Calculated properties

DFT (r2SCAN) run on monoclinic MnRhIr3 (Cm, #8) finished: magnetic moment = 0.00 μB per atom
DFT (PBEsol) run on orthorhombic SrCe2Au6Ge6 (Fmmm, #69) finished: magnetic moment = 0.09 μB per atom
DFT (r2SCAN) run on Be4WO7 (F-43m) finished: magnetic moment = 0.00 μB per atom
DFT (r2SCAN) run on Zr5Si2P2 (Cmce) finished: magnetic moment = 0.00 μB per atom
DFT (r2SCAN) run on Cs2PtH6 (Fm-3m) finished: magnetic moment = 0.00 μB per atom
DFT (r2SCAN) run on monoclinic MnFe2AlC (C2/m, #12) finished: magnetic moment = 0.00 μB per atom
r2SCAN+U run on MnPtSbO6 (C2/c) finished: magnetic moment = 0.44 μB per atom
DFT (r2SCAN) run on HfTi2C2As (P63/mmc) finished: magnetic moment = 0.00 μB per atom
DFT (r2SCAN) run on orthorhombic NaMnRhSe3 (Cmcm, #63) finished: magnetic moment = 0.00 μB per atom
DFT (r2SCAN) run on Cu2MnSbS4 (I-42m) finished: magnetic moment = 0.52 μB per atom
rVV10 run on tetragonal MnH2 (I4/mmm, #139), external pressure of 5 GPa (remark: not the ground state) finished: magnetic moment = 0.00 μB per atom
r2SCAN+rVV10 run on C15 GdFe2 (Fd-3m, #227) finished: magnetic moment = 1.12 μB per atom; vs lab value: saturation moment per atom 1.309 μB (polycrystal, 5 K, SQUID magnetometry)
DFT (r2SCAN) run on orthorhombic Ni3Pt3Ga2 (Pmmm, #47) finished: magnetic moment = 0.23 μB per atom
DFT (PBEsol) run on rhombohedral LuTi30C31 (R-3, #148) finished: magnetic moment = 0.00 μB per atom
DFT (r2SCAN) run on orthorhombic V5Al (Cmmm, #65) finished: magnetic moment = 0.00 μB per atom
DFT (PBEsol) run on rhombohedral Sr3Cr2N8 (R-3m, #166), cell parameters taken from Sr3Cr2O8 finished: magnetic moment = 0.39 μB per atom
r2SCAN+rVV10 run on monoclinic Th3AsSe2 (C2/c, #15) finished: magnetic moment = 0.00 μB per atom
DFT (r2SCAN) run on orthorhombic Zr4AuZn3 (Pmm2, #25) finished: magnetic moment = 0.00 μB per atom
r2SCAN+rVV10 run on orthorhombic AgAsSe3 (Cmce, #64) finished: magnetic moment = 0.00 μB per atom
r2SCAN+rVV10 run on monoclinic K2NbI8 (C2/m, #12) finished: magnetic moment = 0.02 μB per atom
DFT (r2SCAN) run on tetragonal Pa2MgIr2 (P4/mbm, #127) finished: magnetic moment = 0.00 μB per atom
DFT (r2SCAN) run on Ti4Nb3Pd (Pmmm) finished: magnetic moment = 0.00 μB per atom
optB86b-vdW run on orthorhombic AgBiO2 (Aem2, #39) finished: magnetic moment = 0.00 μB per atom
DFT (PBEsol) run on tetragonal Y2MnNi4As3 (P-4m2, #115), cell parameters taken from Y2MnNi4P3 finished: magnetic moment = 0.31 μB per atom
DFT (r2SCAN) run on monoclinic Cu2Ti3O8 (C2/m, #12) finished: magnetic moment = 0.00 μB per atom
DFT (r2SCAN) run on monoclinic Mg3Ga4Al2Te12 (C2, #5) finished: magnetic moment = 0.00 μB per atom
DFT (r2SCAN) run on hexagonal PdCd (P63/mmc, #194) finished: magnetic moment = 0.00 μB per atom
rVV10 run on triclinic C12H12Br2Cl2CuN2 (P-1, #2), +3% biaxial strain parallel to (001), zero out-of-plane strain finished: magnetic moment = 0.03 μB per atom
r2SCAN+U run on hexagonal Fe2BP3O12 (P63/m, #176) finished: magnetic moment = 0.00 μB per atom
DFT (r2SCAN) run on cubic GdYbAg2 (Fm-3m, #225) finished: magnetic moment = 0.00 μB per atom
r2SCAN+rVV10 run on monoclinic Au2MoS4 (P21/m, #11) finished: magnetic moment = 0.00 μB per atom
r2SCAN+rVV10 run on triclinic MgSO3·5H2O (P-1, #2) finished: magnetic moment = 0.00 μB per atom